First-principles data

Nb [Fddd] was studied in PBEsol+DMFT, where its Sommerfeld coefficient γ equals 2.923 mJ/(mol K²). Experiment gives Nb (bcc, Im-3m) a Sommerfeld coefficient of 7.79 mJ/(mol K²). Within r2SCAN, quasi-harmonic to first order, at constant pressure, with the electrons' part, if any, YTa3N6 [P2_1/m] is found to have a heat capacity at constant pressure at 300 K (r2SCAN) of 187 J/(mol K). BaBiO(AsO4) [P-1] was studied in r2SCAN meta-GGA, where its lattice vibrational entropy at 50 K equals 26.4 J/(mol K), its lattice vibrational entropy at 100 K equals 71.2 J/(mol K), its lattice vibrational entropy at 200 K equals 146.4 J/(mol K), its lattice vibrational entropy at 298 K equals 204.8 J/(mol K), its lattice vibrational entropy at 600 K equals 325.6 J/(mol K) and its lattice vibrational entropy at 1000 K equals 423.2 J/(mol K). Within r2SCAN meta-GGA, ordered ZrNiPdIn0.5Al0.5 [P-4m2] is found to have an E_hull of 69 meV per atom, a crystal binding energy relative to isolated atoms of 4.99 eV atom⁻¹, a DOS at EF of 0.69 per eV per atom, a bare Sommerfeld coefficient of 6.48 mJ/(mol K²) and a ρ of 8.46 g cm⁻³. Ti6Rh5Pd [Immm] was studied in r2SCAN meta-GGA, where its E_hull equals 34 meV per atom, its crystal binding energy relative to isolated atoms equals 5.69 eV atom⁻¹, its DOS at EF equals 0.97 per eV per atom, its bare Sommerfeld coefficient equals 27.4 mJ/(mol K²) and its ρ equals 8.46 g cm⁻³. Within r2SCAN+rVV10, amorphous In2O3-Ga2O3-ZnO (molar ratio 29.5:25.6:45) (remark: a learned potential made the glass) is found to have a S_vib(300 K) of 2.62 k_B per atom and a zero-point energy of 62.9 meV per atom. Y5RuRh4 [P4/mmm] was studied in r2SCAN meta-GGA, where its E_hull equals 4 meV per atom, its crystal binding energy relative to isolated atoms equals 5.64 eV atom⁻¹, its DOS at EF equals 0.36 per eV per atom, its bare Sommerfeld coefficient equals 8.6 mJ/(mol K²) and its ρ equals 8.01 g cm⁻³. Ti4SnN2O [P-6m2] was studied in PBEsol+DMFT, where its Sommerfeld coefficient γ equals 12.256 mJ/(mol K²). Ba6Tl5 [Immm] was studied in r2SCAN meta-GGA, where its E_hull equals 13 meV per atom, its crystal binding energy relative to isolated atoms equals 2.54 eV atom⁻¹, its DOS at EF equals 0.43 per eV per atom, its bare Sommerfeld coefficient equals 11.0 mJ/(mol K²), its ρ equals 6.60 g cm⁻³ and its formation energy with SOC equals -0.536 eV atom⁻¹. Within r2SCAN meta-GGA, Li2O [Fm-3m] is found to have a lattice vibrational entropy at 50 K of 0.3 J/(mol K), a lattice vibrational entropy at 100 K of 3.3 J/(mol K), a lattice vibrational entropy at 200 K of 18.0 J/(mol K), a lattice vibrational entropy at 298 K of 35.7 J/(mol K), a lattice vibrational entropy at 600 K of 78.0 J/(mol K) and a lattice vibrational entropy at 1000 K of 114.0 J/(mol K). In the lab, it shows a standard entropy of 37.6 J/(mol K) (298 K). Ca4PdAg3 [P4/mmm] was studied in r2SCAN meta-GGA, where its E_hull equals 28 meV per atom, its crystal binding energy relative to isolated atoms equals 3.01 eV atom⁻¹, its DOS at EF equals 0.58 per eV per atom, its bare Sommerfeld coefficient equals 11.04 mJ/(mol K²) and its ρ equals 5.08 g cm⁻³. KYCu2O4 [P4/mmm] was studied in r2SCAN meta-GGA, where its constant-volume heat capacity (Cv, 50 K) equals 25.6 J/(mol K), its constant-volume heat capacity (Cv, 100 K) equals 78.4 J/(mol K), its constant-volume heat capacity (Cv, 200 K) equals 140.0 J/(mol K), its constant-volume heat capacity (Cv, 298 K) equals 167.2 J/(mol K), its constant-volume heat capacity (Cv, 600 K) equals 190.4 J/(mol K) and its constant-volume heat capacity (Cv, 1000 K) equals 196.0 J/(mol K). MnRh [Pm-3m] was studied in r2SCAN meta-GGA, where its lattice vibrational entropy at 50 K equals 5.2 J/(mol K), its lattice vibrational entropy at 100 K equals 19.8 J/(mol K), its lattice vibrational entropy at 200 K equals 46.0 J/(mol K), its lattice vibrational entropy at 298 K equals 64.0 J/(mol K), its lattice vibrational entropy at 600 K equals 97.8 J/(mol K) and its lattice vibrational entropy at 1000 K equals 123.0 J/(mol K). Within r2SCAN+rVV10, amorphous Ta2O5–Al2O3 (75 mol% Ta2O5, 25 mol% Al2O3) (remark: a learned potential made the glass) is found to have a S_vib(300 K) of 2.30 k_B per atom and a zero-point energy of 75.9 meV per atom. Within r2SCAN, quasi-harmonic to first order, at constant pressure, with the electrons' part, if any, MgZrN2 [I41/amd] is found to have a heat capacity at constant pressure at 300 K (r2SCAN) of 78.0 J/(mol K). Within r2SCAN meta-GGA, CrRh2Te4 [C2/m] is found to have a constant-volume heat capacity (Cv, 50 K) of 63.7 J/(mol K), a constant-volume heat capacity (Cv, 100 K) of 126.7 J/(mol K), a constant-volume heat capacity (Cv, 200 K) of 160.3 J/(mol K), a constant-volume heat capacity (Cv, 298 K) of 168.0 J/(mol K), a constant-volume heat capacity (Cv, 600 K) of 172.9 J/(mol K) and a constant-volume heat capacity (Cv, 1000 K) of 174.3 J/(mol K). Within r2SCAN meta-GGA, La3Co4P4 [Immm] is found to have an E_hull of 147 meV per atom, a crystal binding energy relative to isolated atoms of 5.00 eV atom⁻¹, a DOS at EF of 0.73 per eV per atom, a bare Sommerfeld coefficient of 18.8 mJ/(mol K²) and a ρ of 6.85 g cm⁻³. The (110) face of Co2CuAl2 [I4/mmm] (6.0 Å film) was studied in PBEsol+DMFT, where its Sommerfeld coefficient γ equals 42.875 mJ/(mol K²). Within r2SCAN meta-GGA, PdPb2 [I4/mcm] is found to have an E_hull of 0.0 meV per atom, a crystal binding energy relative to isolated atoms of 3.46 eV atom⁻¹, a DOS at EF of 0.50 per eV per atom, a bare Sommerfeld coefficient of 3.54 mJ/(mol K²), a ρ of 12.2 g cm⁻³ and a formation energy with SOC of -0.190 eV atom⁻¹. Experiment gives it a Sommerfeld coefficient of 6.33 mJ/(mol K²) (by heat capacity, on a single crystal). VRh4Zn3 [R-3m] was studied in r2SCAN meta-GGA, where its E_hull equals 2 meV per atom, its crystal binding energy relative to isolated atoms equals 4.37 eV atom⁻¹, its DOS at EF equals 0.40 per eV per atom, its bare Sommerfeld coefficient equals 7.60 mJ/(mol K²) and its ρ equals 10.27 g cm⁻³. RuCo4Si5 [Cmmm] was studied in PBEsol+DMFT, where its Sommerfeld coefficient γ equals 35.65 mJ/(mol K²). Within r2SCAN meta-GGA, Y4ScS5 [I4/mmm] is found to have an E_hull of 22 meV per atom, a crystal binding energy relative to isolated atoms of 5.74 eV atom⁻¹, a DOS at EF of 0.48 per eV per atom, a bare Sommerfeld coefficient of 11.3 mJ/(mol K²) and a ρ of 4.54 g cm⁻³. Within PBEsol+DMFT, CuC2N2Se2 [P-1] (on the lattice of CuC2N2S2) is found to have a Sommerfeld coefficient γ of 12.320 mJ/(mol K²). vacancy-ordered double perovskite Cs2TiCl6 was studied in r2SCAN+rVV10, where its constant-volume heat capacity (Cv, 50 K) equals 91.8 J/(mol K), its constant-volume heat capacity (Cv, 100 K) equals 153.0 J/(mol K), its constant-volume heat capacity (Cv, 200 K) equals 198.0 J/(mol K), its constant-volume heat capacity (Cv, 298 K) equals 211.5 J/(mol K), its constant-volume heat capacity (Cv, 600 K) equals 221.4 J/(mol K) and its constant-volume heat capacity (Cv, 1000 K) equals 223.2 J/(mol K). Within r2SCAN+U, CuMg14MnO16 [Pmmm] is found to have an E_hull of 32 meV per atom, a DOS at EF of 0.07 per eV per atom, a bare Sommerfeld coefficient of 5.4 mJ/(mol K²) and a ρ of 3.95 g cm⁻³. BaMnP2S8 [P-3] was studied in r2SCAN meta-GGA, where its constant-volume heat capacity (Cv, 50 K) equals 70 J/(mol K), its constant-volume heat capacity (Cv, 100 K) equals 149 J/(mol K), its constant-volume heat capacity (Cv, 200 K) equals 228 J/(mol K), its constant-volume heat capacity (Cv, 298 K) equals 260 J/(mol K), its constant-volume heat capacity (Cv, 600 K) equals 288 J/(mol K) and its constant-volume heat capacity (Cv, 1000 K) equals 295 J/(mol K). La6IrGe2 [P-62m] was studied in r2SCAN meta-GGA, where its E_hull equals 66 meV per atom, its crystal binding energy relative to isolated atoms equals 4.97 eV atom⁻¹, its DOS at EF equals 1.24 per eV per atom, its bare Sommerfeld coefficient equals 26.28 mJ/(mol K²), its ρ equals 7.51 g cm⁻³ and its formation energy with SOC equals -0.697 eV atom⁻¹. YCoSi2 [Cmcm] was studied in PBEsol+DMFT, where its Sommerfeld coefficient γ equals 4.408 mJ/(mol K²). Within r2SCAN meta-GGA, C15 ZrMo2 [Fd-3m] is found to have a constant-volume heat capacity (Cv, 50 K) of 15.6 J/(mol K), a constant-volume heat capacity (Cv, 100 K) of 45.0 J/(mol K), a constant-volume heat capacity (Cv, 200 K) of 65.1 J/(mol K), a constant-volume heat capacity (Cv, 298 K) of 70.2 J/(mol K), a constant-volume heat capacity (Cv, 600 K) of 73.5 J/(mol K) and a constant-volume heat capacity (Cv, 1000 K) of 74.4 J/(mol K). Within r2SCAN meta-GGA, AlSnO(BO3) [Pnma] is found to have a lattice vibrational entropy at 50 K of 6.3 J/(mol K), a lattice vibrational entropy at 100 K of 23.1 J/(mol K), a lattice vibrational entropy at 200 K of 64.4 J/(mol K), a lattice vibrational entropy at 298 K of 103.6 J/(mol K), a lattice vibrational entropy at 600 K of 196.0 J/(mol K) and a lattice vibrational entropy at 1000 K of 276.5 J/(mol K). Co3InC [Pm-3m] was studied in PBEsol+DMFT, where its Sommerfeld coefficient γ equals 11.340 mJ/(mol K²). Within r2SCAN meta-GGA, CaC2-type LuC2 is found to have an E_hull of 102 meV per atom, a crystal binding energy relative to isolated atoms of 6.83 eV atom⁻¹, a DOS at EF of 0.22 per eV per atom, a bare Sommerfeld coefficient of 1.56 mJ/(mol K²) and a ρ of 8.67 g cm⁻³. Experiment gives LuC2 (I4/mmm) a density of 8.728 g/cm³ (X-ray).